Computed values

[r2SCAN] B2 PdCu: energy above hull = 0.0 meV/atom, cohesive energy = 4.12 eV/atom, states at Fermi level = 0.55 per eV per atom, unenhanced Sommerfeld coefficient = 2.62 mJ/(mol K²), density = 10.67 g/cm³
[PBEsol+DMFT] TiPdCuIn (F-43m): electronic heat capacity coefficient γ = 5.640 mJ/(mol K²)
[PBEsol+DMFT] Co3Ag2Cu2 (Cm), 10 GPa: electronic heat capacity coefficient γ = 93.03 mJ/(mol K²)
[r2SCAN with the coupling to phonons] alpha-Ti: Sommerfeld coefficient γ in r2SCAN, with any correction for spin-orbit coupling = 2.86 mJ/(mol K²) [experimental value: Sommerfeld coefficient 3.35 mJ/(mol K²) (hcp, specific heat)]
[r2SCAN] La2BiO5 (P21/c): energy above hull = 82 meV/atom, cohesive energy = 5.77 eV/atom, states at Fermi level = 0.06 per eV per atom, unenhanced Sommerfeld coefficient = 1.04 mJ/(mol K²), density = 7.31 g/cm³, formation energy with spin-orbit coupling = -2.671 eV/atom
[PBEsol+DMFT] NbAlC (P4/nmm): electronic heat capacity coefficient γ = 3.321 mJ/(mol K²)
[PBEsol+DMFT] RuPt5 (P4/mmm): electronic heat capacity coefficient γ = 23.904 mJ/(mol K²)
[r2SCAN] La10Si17 (Imm2): energy above hull = 2 meV/atom, cohesive energy = 5.14 eV/atom, states at Fermi level = 0.33 per eV per atom, unenhanced Sommerfeld coefficient = 21.1 mJ/(mol K²), density = 4.92 g/cm³
[r2SCAN] PdAg2Zn (P4/mmm): energy above hull = 95 meV/atom, cohesive energy = 3.03 eV/atom, states at Fermi level = 0.21 per eV per atom, unenhanced Sommerfeld coefficient = 1.96 mJ/(mol K²), density = 10.28 g/cm³
[r2SCAN+rVV10] BaAgAuSnSe4 (C2): vibrational entropy (50 K) = 81.6 J/(mol K), vibrational entropy (100 K) = 171.2 J/(mol K), vibrational entropy (200 K) = 291.2 J/(mol K), vibrational entropy (298 K) = 367.2 J/(mol K), vibrational entropy (600 K) = 504.0 J/(mol K), vibrational entropy (1000 K) = 605.6 J/(mol K)
[r2SCAN] TaIrSn (F-43m): lowest optical phonon at the zone centre (negative if imaginary) = 159.0 cm⁻¹, mean linear thermal expansion coefficient at 300 K = 5.495 10⁻⁶/K, mean Grüneisen parameter at 300 K = 1.652, heat capacity at constant pressure at 300 K = 71.85 J/(mol K), entropy at 298.15 K = 103.26 J/(mol K)
[r2SCAN] Cu3Sn with In on 5 of 10 Sn sites: volume change on forming from the elements = -9.07 %, heat of formation = -0.00688 eV/atom, energy above competing phases = 0.022 eV/atom
[r2SCAN] NbZn2In (P4/mmm): energy above hull = 25 meV/atom, cohesive energy = 3.09 eV/atom, states at Fermi level = 0.23 per eV per atom, unenhanced Sommerfeld coefficient = 2.16 mJ/(mol K²), density = 8.43 g/cm³
[PBEsol] MgGeO3 (R32): lowest optical phonon at the zone centre (negative if imaginary) = 210.2 cm⁻¹, mean electronic relative permittivity = 3.808, mean linear thermal expansion coefficient at 300 K = 7.414 10⁻⁶/K, mean Grüneisen parameter at 300 K = 1.340, heat capacity at constant pressure at 300 K = 90.40 J/(mol K), entropy at 298.15 K = 70.95 J/(mol K) [experimental value: MgGeO3 (R-3): linear thermal expansion coefficient 7.77 10⁻⁶/K (333 K, X-ray powder diffraction); MgGeO3 (phase not stated): standard entropy 70.5 J/(mol K) (298 K)]
[PET-OMAD-S (machine-learned potential)] Ga2Te5 (I4/m): entropy at 298.15 K = 304.64 J/(mol K)
[r2SCAN+rVV10] MnNb2Te6 (C2/m): energy above hull = 28 meV/atom, cohesive energy = 4.04 eV/atom, states at Fermi level = 0.42 per eV per atom, unenhanced Sommerfeld coefficient = 8.82 mJ/(mol K²), density = 6.96 g/cm³, formation energy with spin-orbit coupling = -0.479 eV/atom
[PET-OMAD-S (machine-learned potential)] Sc2InAlN4 (R-3m): entropy at 298.15 K = 135.76 J/(mol K)
[r2SCAN] Cu7In3 in which cobalt replaces 6 of 28 copper atoms (remark: it fails the test of stability): volume change on forming from the elements = -8.86 %, heat of formation = 0.0287 eV/atom, energy above competing phases = 0.0586 eV/atom
[PBEsol+DMFT] ZnNiN (P4/mmm), lattice parameters set to MgNiN values: electronic heat capacity coefficient γ = 7.815 mJ/(mol K²)
[PET-OMAD-S (machine-learned potential)] trigonal BaSi2 (P-3m1), at 0.5 GPa: entropy at 298.15 K = 96.21 J/(mol K)
[r2SCAN] NbGe2 (P6422): vibrational entropy (50 K) = 5.1 J/(mol K), vibrational entropy (100 K) = 25.8 J/(mol K), vibrational entropy (200 K) = 64.8 J/(mol K), vibrational entropy (298 K) = 92.1 J/(mol K), vibrational entropy (600 K) = 142.5 J/(mol K), vibrational entropy (1000 K) = 180.3 J/(mol K)
[r2SCAN] Mg8Pt2Sn (C2/m): energy above hull = 40 meV/atom, cohesive energy = 3.05 eV/atom, states at Fermi level = 0.32 per eV per atom, unenhanced Sommerfeld coefficient = 8.4 mJ/(mol K²), density = 5.30 g/cm³, formation energy with spin-orbit coupling = -0.469 eV/atom
[PBEsol] Sc2InN3 (P-3m1): lowest optical phonon at the zone centre (negative if imaginary) = 119.5 cm⁻¹, mean linear thermal expansion coefficient at 300 K = 8.787 10⁻⁶/K, thermal expansion coefficient across the c axis at 300 K = 8.506 10⁻⁶/K, thermal expansion coefficient along the c axis at 300 K = 9.349 10⁻⁶/K, mean Grüneisen parameter at 300 K = 1.891, heat capacity at constant pressure at 300 K = 120.36 J/(mol K)
[ab initio molecular dynamics (r2SCAN, at a learned potential's melting point)] BaIn4 (I4/mmm): heat of fusion by ab initio dynamics = 90.5 kJ/mol, change of volume on melting = 7.9 %, volume of the crystal at the calculated melting point, by ab initio dynamics = 32.64 Å³ per atom, density of the melt at the calculated melting point, by ab initio dynamics = 5.63 g/cm³, mean diffusion coefficient of the melt's atoms at the calculated melting point, by ab initio dynamics = 2.9 10⁻⁵ cm²/s, density of states at the Fermi level of the melt at the calculated melting point, by ab initio dynamics = 0.54 per eV and atom
[r2SCAN] ScAl3Ge3 (R-3): energy above hull = 0.0 meV/atom, cohesive energy = 4.06 eV/atom, states at Fermi level = 0.16 per eV per atom, unenhanced Sommerfeld coefficient = 2.59 mJ/(mol K²), density = 3.99 g/cm³
[r2SCAN+U] Rb2Ni(H2P2O7)2·2H2O (P-1): isochoric heat capacity (50 K) = 102 J/(mol K), isochoric heat capacity (100 K) = 198 J/(mol K), isochoric heat capacity (200 K) = 332 J/(mol K), isochoric heat capacity (298 K) = 425 J/(mol K), isochoric heat capacity (600 K) = 586 J/(mol K), isochoric heat capacity (1000 K) = 670 J/(mol K)
[r2SCAN] Ca2GaGe (P21/m): energy above hull = 12 meV/atom, cohesive energy = 3.41 eV/atom, states at Fermi level = 0.37 per eV per atom, unenhanced Sommerfeld coefficient = 3.48 mJ/(mol K²), density = 3.64 g/cm³
[PET-MAD, harmonic, on a structure that the potential relaxed and DFT didn't] GeS3 (C2): ratio of the lowest phonon gap's upper edge to its lower (1 if there is no gap) by a learned potential = 1.1, zero-point energy by a learned potential = 42.4 meV per atom, vibrational entropy at 298 K by a learned potential = 122.0 J/(mol K)
[r2SCAN+rVV10] Y4Rh3Bi8 (P-4m2): energy above hull = 76 meV/atom, cohesive energy = 4.32 eV/atom, states at Fermi level = 0.61 per eV per atom, unenhanced Sommerfeld coefficient = 21.4 mJ/(mol K²), density = 10.01 g/cm³, formation energy with spin-orbit coupling = -0.613 eV/atom
[PET-MAD, harmonic, on a structure that the potential relaxed and DFT didn't] TiPd3Si3 (Cmcm): ratio of the lowest phonon gap's upper edge to its lower (1 if there is no gap) by a learned potential = 1.11, zero-point energy by a learned potential = 39.8 meV per atom, vibrational entropy at 298 K by a learned potential = 199.5 J/(mol K)
[r2SCAN] HfCoRuGa (F-43m): energy above hull = 18 meV/atom, cohesive energy = 5.60 eV/atom, states at Fermi level = 0.08 per eV per atom, unenhanced Sommerfeld coefficient = 0.72 mJ/(mol K²), density = 11.89 g/cm³, formation energy with spin-orbit coupling = -0.545 eV/atom
[PBEsol+DMFT] Ni7Cd (Fm-3m), lattice parameters set to Ni7Zn values: electronic heat capacity coefficient γ = 101.84 mJ/(mol K²)